Computed values

ordered CeOI0.5Br0.5 (P4mm) by r2SCAN+U -> ΔEf -3.19 eV/atom
Ba3HfV2O9 (C2) by r2SCAN+U -> ΔEf -3.17 eV/atom
YOsPO (P4/nmm) by DFT-r2SCAN -> ΔEf -2.06 eV/atom
PdCuZn4 (C2/m) by DFT-r2SCAN -> ΔEf -0.24 eV/atom
K4Si23 (Pm-3n) by BEEF-vdW -> ΔEf 0.01 eV/atom
Zn2GeAs3 (Cc) by DFT-r2SCAN -> ΔEf -0.17 eV/atom
TeO2 (P-3m1) by DFT-r2SCAN -> ΔEf -0.45 eV/atom; vs measured: TeO2 (P41212): formation enthalpy = -322.4 kJ/mol (298 K)
MgIrCoAl (F-43m) by DFT-PBEsol -> ΔEf -0.42 eV/atom
ordered Mg0.25Cd0.25Hg0.5Se (I-42m) by PBEsol+D3(BJ) (remark: doubtful: it includes the strain energy of another functional's geometry) -> ΔEf -0.46 eV/atom
Rb2Tl3I5 (C2/m) by r2SCAN+rVV10 -> ΔEf -1.07 eV/atom
SrMg2InSn (I4mm) by DFT-PBEsol -> ΔEf -0.42 eV/atom
ThCr2Si2-type BaRu2As2 (I4/mmm) by SCAN -> ΔEf -0.82 eV/atom
Nb5Ga3 (I4/mcm) by DFT-PBE -> ΔEf -0.34 eV/atom; vs measured: formation enthalpy = -212 kJ/mol (powder, high-temperature direct synthesis calorimetry)
ordered MgSiAs0.5P1.5 (C2) by DFT-HSE06 -> ΔEf -0.47 eV/atom
NaAuC2 (P4/mmm) by DFT-HSE06 -> ΔEf 0.22 eV/atom
Ni4As3Se5 (R3) by DFT-r2SCAN -> ΔEf -0.30 eV/atom
NiPt8Au2 (C2/m) by DFT-r2SCAN -> ΔEf 0.00 eV/atom
LaTc3O12 (R3c) by DFT-r2SCAN -> ΔEf -1.86 eV/atom
LaYSb2O8 (I-4) by DFT-r2SCAN -> ΔEf -2.54 eV/atom
C10H10CoN12O2 (P21/c) by r2SCAN+rVV10 -> ΔEf -0.06 eV/atom
Mg15WSi16O48 (Cm) by DFT-r2SCAN -> ΔEf -2.73 eV/atom
Cs2Li4BrCl5 (I-42m) by DFT-HSE06 -> ΔEf -1.94 eV/atom
MgPb3Sn2Se6 (P3m1) by DFT-r2SCAN -> ΔEf -0.69 eV/atom
Rh6FeCuGa8 (I4/mmm) by DFT-PBEsol -> ΔEf -0.54 eV/atom